PBE predicts that BaSr (space group Pm-3m) has an atomic volume of 59.0 A^3/atom. r²SCAN+rVV10 predicts that Hg2P3Cl (space group C2/c) has an E_form of -0.31 eV atom⁻¹. PBEsol predicts that dibarium nitride (space group R-3m) (+3% (0001) biaxial strain, out-of-plane dimension fixed) has a calculated band gap of 0.00 eV. Experimentally, unstrained Ba2N (R-3m) has a band gap of 0 eV (metallic, no gap). PET-MAD-S 1.6 (machine-learned potential) predicts that Cu2TaTi (space group Fm-3m) (remark: without LO-TO splitting) has a highest Γ-point phonon frequency of 226 1/cm. r2SCAN predicts that HgSiO3 (space group R32) has a calculated band gap of 0.60 eV. r2SCAN predicts that MnMo2B2 (space group P4/mbm) has a site magnetic moment (max.) of 2.75 μ_B, a saturation magnetization of 0.00 T, a magnitude of the spin polarization at the Fermi level of 0.0 % and an energy by which FM order is favored over the best competing order of -21 meV per magnetic atom. PBE gives BiGd2O3Cl3 (space group Pmmn) a magnetic moment of 0.00 μB/atom. r2SCAN gives potassium tetraoxoruthenate(VII) (space group I41/a) a volumetric mass density of 3.37 g/cc, a formation energy with respect to competing phases of -17 meV atom⁻¹ and a cohesive energy per atom of 4.31 eV atom⁻¹. Experiment gives it a density of 3.32 g/cm³.